Calculations on Mg4ZnSe5 in R3m, No. 160 with a hybrid's calculation of manganese's light (HSE06 ΔSCF on r2SCAN+U's structure, scaled to measurement) yield a luminescence energy of divalent manganese of 2.205 eV.

Calculations on Mg2CrSbO6 in P21/m, No. 11 with r2SCAN+U yield an elastic stiffness constant C11 of 302 GPa, an elastic stiffness constant C12 of 102 GPa, an elastic stiffness constant C13 of 125 GPa, an elastic stiffness constant C22 of 334 GPa, an elastic stiffness constant C23 of 106 GPa and an elastic stiffness constant C33 of 380 GPa.

Calculations on Fe2CoPdPt4 in P4mm, No. 99 with r2SCAN yield an elastic stiffness constant C11 of 400 GPa, an elastic stiffness constant C12 of 96.8 GPa, an elastic stiffness constant C13 of 173 GPa, an elastic stiffness constant C33 of 306 GPa, an elastic stiffness constant C44 of 98.9 GPa and an elastic stiffness constant C66 of 44.6 GPa.

Calculations on C9H14O2 in P21 with r2SCAN+rVV10 yield a calculated minimum direct band gap of 4.09 eV.

Calculations on Al on Hf's site in Hf2N2S in P-3m1 with HSE06 yield an acceptor ionization energy (0/-) of 0.01 eV and a trap depth Ec − Et (0/-) of 1.75 eV.

With Boltzmann equation in PET-MAD, on a structure that the potential relaxed and DFT didn't, with In's mass set to 96, we obtain for MgIn2O4 in Fd-3m, No. 227 (temperature: 300, mass of: In, mass: 96.0) a wave-like tunneling fraction of κL at room temperature from the Boltzmann transport equation with a machine learning potential and one element's atomic mass altered of 2.46 %, a relative contribution of four-phonon processes to the scattering of heat-carrying modes at room temperature, from the Boltzmann transport equation with a machine-learned potential and one element's atomic mass modified of 3.9 %, a phonon MFP at 50% κL accumulation at room temperature from the MLIP-based BTE with the atomic mass of one element modified of 176.5 nm, a lattice thermal conductivity along the a axis at room temperature from the Boltzmann transport equation using a machine learning interatomic potential, with the mass of one element altered of 25.29 W/(m K), a MLIP-based phonon thermal conductivity in the b direction at room temperature from Boltzmann transport theory with one element's mass artificially altered of 25.29 W/(m K) and a MLIP-based κph parallel to c at room temperature from the Peierls–Boltzmann equation, with one element assigned a different atomic mass of 25.29 W/(m K).

Calculations on Ca2Ni3PdGe4 in P-4m2, No. 115 with r2SCAN yield a bulk modulus B of 105 GPa.

Calculations on an As vacancy (V_As) in As2Se3 in P-1, No. 2 (site 2i at 0.06 0.13 0.16) with r2SCAN+rVV10 with HSE06 band edges (remark: further charges may be stable; From another starting structure this defect rearranged the whole cell, so a lower form exists, its energies are upper limits, and its levels may be wrong) yield a full width at half maximum of the emission band at room temperature for electron capture at charge 0 of 0.36 eV.